{"compound": "alpha-titanium aluminum carbide 312", "method": "r²SCAN", "bulk modulus [GPa]": 169, "expt.": "bulk modulus 165 GPa (295 K)"}
{"compound": "TlGaF4", "space_group": "C2/c", "method": "HSE", "calculated lowest direct bandgap [eV]": 5.33, "calculated band gap including spin-orbit coupling [eV]": 5.22, "calculated minimum direct band gap with spin-orbit coupling [eV]": 5.22}
{"compound": "IrGa2", "space_group": "Fm-3m", "method": "PET-OMAD-S (machine-learned potential)", "bulk modulus [GPa]": 138}
{"compound": "Zn2(BO3)(OH)", "space_group": "P21", "method": "r²SCAN", "remark": "signs depend on the cell's orientation", "linear EO (Pockels) coefficient r41 [pm/V]": -0.44, "linear EO (Pockels) coefficient r61 [pm/V]": -0.13}
{"compound": "Ba3Pd3Zn2", "space_group": "Cmcm", "method": "r²SCAN", "N(E_F) [per eV per atom]": 0.42}
{"compound": "Ca3RhN3", "space_group": "P63/m", "method": "r²SCAN", "bulk modulus [GPa]": 90}
{"compound": "GaAs1−xPx (x = 0.0625)/AlxGa1−xAs (x = 0.125) heterostructure on a (001) GaAs substrate", "method": "HSE06 + SOC", "barrier height for electrons going from GaAs0.9375P0.0625 to Al0.125Ga0.875As [eV]": 0.0361, "barrier height for holes going from GaAs0.9375P0.0625 to Al0.125Ga0.875As [eV]": 0.0486, "calculated E_g(GaAs0.9375P0.0625) [eV]": 1.35, "calculated E_g(Al0.125Ga0.875As) [eV]": 1.44}
{"compound": "Ba3MnSb2O9", "space_group": "P-3m1", "system": "at 300 K", "method": "r2SCAN+U", "median free path of the heat carriers [nm]": 31, "median v_g of heat-carrying phonons [km/s]": 3.0, "median lifetime of heat-carrying phonons [ps]": 8.3}
{"compound": "RhTe6Br3", "space_group": "R-3c", "method": "r2SCAN+rVV10", "electron band mass [m₀]": 0.52}
{"compound": "Zr2CuGe2", "space_group": "C2/m", "method": "r²SCAN", "ε″ (interband, 3 eV)": 15, "ε″ (interband, 5 eV)": 12}
{"compound": "PaPuP2", "space_group": "R-3m", "method": "r²SCAN", "P 3p PDOS per atom integrated over occupied states": 3.4, "occupied P 3p band center relative to the Fermi level [eV]": -3.01}
{"compound": "CuAlGe2S6", "space_group": "C2/c", "method": "r²SCAN", "electron band mass [m₀]": 0.76}